PBEsol run on ScAlN2 [P3m1] finished: C33 = 177.6 GPa, C44 = 72.32 GPa, VRH Poisson's ratio = 0.330, polycrystalline longitudinal sound velocity = 8.540 km/s, polycrystalline shear wave velocity = 4.299 km/s, elastic Debye temperature θ_D = 622.3 K
HSE06 run on K2Li2SiSe4 [P2/c] finished: calculated smallest valence-to-conduction band separation at the same k-point = 3.73 eV
PBEsol run on GaBNP [P3m1], biaxially strained by +3% in the (0001) plane finished: polycrystalline shear wave velocity = 5.103 km/s, elastic Debye temperature θ_D = 724.0 K
r2SCAN run on Rb2MgMnH6 [P-3m1] finished: ρ = 2.75 g/cm³, E_coh per atom = 2.30 eV/atom
r2SCAN run on LaAuGe [P6_3mc] finished: mean atomic volume = 23.9 Å³ per atom; vs measured: volume 23.45 Å³/atom (diffraction)
r2SCAN run on rock-salt scandium antimonide, at p = 6 GPa finished: EPC constant λ = 0.096, electronic mean free path at T = 300 K = 33.94 nm
r2SCAN run on Cs3Cu3Se4 [Immm] finished: calculated VBM–CBM gap = 0.00 eV
PBEsol run on cubic mercuric fluoride, -2.4% strain applied along the [111] axis (remark: without LO-TO splitting) finished: maximum zone-center phonon frequency (no LO-TO splitting) = 243 cm^-1
PBE+D3(BJ) run on CdCl2-type cadmium bromide [R-3m], +3% strain applied along the [11-20] axis finished: unit-cell parameter c = 18.70 Å, ρ = 5.131 g/cm³, average nearest-neighbour interatomic distance = 2.773 Å, minimum distance from Br to its nearest neighbors = 2.773 Å, distance from Br to its farthest first-shell neighbor = 2.823 Å, ⟨ε_⊥⟩ = -0.933 %; vs measured: unstrained CdBr2 (CdCl2 type, R-3m): c = 18.67 Å; unstrained CdBr2 (R-3m): density 5.19 g/cm³ (298 K)
r2SCAN+D4 run on HgSb2S4 [C2/m] finished: CBM effective mass = 0.51 m_e
PBEsol run on D022-TiGa3 [I4/mmm], +1% biaxial strain in the (001) plane finished: mean density of states in a window of roughly ±0.2 eV centred on E_F = 0.379 states/eV per atom, Fermi velocity averaged over the Fermi surface = 5.280 10⁵ m/s, unscreened plasma energy averaged over polarisation directions = 4.549 eV, free-carrier plasma energy in the ab plane = 4.692 eV, c-axis unscreened plasma energy = 4.250 eV, product of resistivity and electron mean free path, averaged over directions = 14.41 10⁻¹⁶ Ω m²
PBE run on In2NSb [R3m], with the lattice vectors of In2NAs finished: mean density of states in a window of roughly ±0.2 eV centred on E_F = 0.280 states/eV per atom
PBE run on LiAlB4 [Immm] finished: K_0 = 158 GPa
r2SCAN+rVV10 run on HfBr2F2 [P4/mmm] finished: E_form = -2.74 eV/atom
PBE+SOC run on AlNbRu2 [P4/mmm] finished: mean density of states in a window of roughly ±0.2 eV centred on E_F = 0.307 states/eV per atom, Fermi velocity averaged over the Fermi surface = 4.428 10⁵ m/s
PBEsol run on BGa2AlN4 [P-42m] finished: CBM effective mass = 0.29 m_e
HSE06 run on NaLaSnSe4 [Ama2] finished: calculated VBM–CBM gap = 2.53 eV
r2SCAN+rVV10 run on alpha-PbO2-type tin dioxide finished: E_form = -1.94 eV/atom; vs measured: SnO2 (tetragonal, P42/mnm): formation enthalpy -580.7 kJ/mol (298 K)
r2SCAN run on Ba2PtH6 [Fm-3m] finished: ρ = 5.89 g/cm³, energy relative to the most stable decomposition products = 107 meV atom⁻¹, E_coh per atom = 3.20 eV/atom, D(E_F) = 0.34 per eV per atom
r2SCAN run on rock-salt ZrN [Fm-3m], +1% uniaxial strain along [110] finished: mean density of states in a window of roughly ±0.2 eV centred on E_F = 0.326 states/eV per atom, Fermi velocity averaged over the Fermi surface = 10.36 10⁵ m/s, unscreened plasma energy averaged over polarisation directions = 8.847 eV, product of resistivity and electron mean free path, averaged over directions = 6.737 10⁻¹⁶ Ω m², total energy per atom referenced to zero strain = 1.203 meV atom⁻¹, σ (uniaxial, tension positive) = 3.310 GPa; vs measured: ZrN (Fm-3m): plasma energy 7.66 eV (film, 295 K, Drude-Lorentz fit to published optical spectra)
PBEsol run on L11 PtCu finished: lowest zone-center optical phonon frequency (negative if imaginary) = 114.4 cm^-1, phonon resistivity ρ_ph perpendicular to c at T = 300 K = 2.718 μΩ·cm, phonon resistivity ρ_ph parallel to c at T = 300 K = 4.782 μΩ·cm, EPC constant λ = 0.144, electronic mean free path at T = 300 K = 28.32 nm
PBEsol run on K2ThV2O8 [R-3m] finished: magnetic moment per atom = 0.00 μ_B/atom
PBEsol run on L12 lanthanum tristannide finished: mean atomic volume = 26.5 Å³ per atom; vs measured: volume 27.34 Å³/atom (diffraction)
the Bethe-Salpeter equation (on r2SCAN's bands) run on cotunnite-type stannous chloride [Pnma] finished: BSE binding energy of the lowest singlet exciton = 0.334 eV, splitting between the lowest singlet and the lowest bright exciton = 0.000 meV, total oscillator strength f_tot of the first bright exciton = 0.29 per nm³, singlet–triplet energy gap ΔE_ST = 276.2 meV